When CaNiScO4 (P-1) is calculated with r²SCAN+U, the volume is 11.4 Å³ per atom.

Experiment gives LiH3N3C3O3Cl (R3m) a volume of 11.57 Å³/atom (298 K, diffraction). When rhombohedral LiH3N3C3O3Cl (R3m, no. 160) is calculated with PBEsol0, the volume is 11.5 Å³ per atom.

We ran PBEsol on AlBN2 (P-4m2) (at 6 GPa) and found that its volume is 7.9 Å³ per atom.

When monoclinic Ba2 Cl2 Hg1 O2 (C2/m, no. 12) is calculated with r²SCAN+D3(BJ)-ATM, the volume is 24.6 Å³ per atom.

We ran rVV10 on hexagonal ordered GaTe0.5S0.5 (P6_3mc, no. 186) (at 1 GPa) and found that its volume is 26.2 Å³ per atom.

We ran r²SCAN on monoclinic Al2 As5 Ga4 P1 (Cm, no. 8) and found that its volume is 22.4 Å³ per atom.

When tetragonal Al1 Cu4 Ge1 Sc1 Ti1 (P4/mmm, no. 123) is calculated with r²SCAN, the volume is 13.9 Å³ per atom.

We ran r²SCAN+rVV10 on C2H9N4O5P (P-1) and found that its volume is 9.2 Å³ per atom.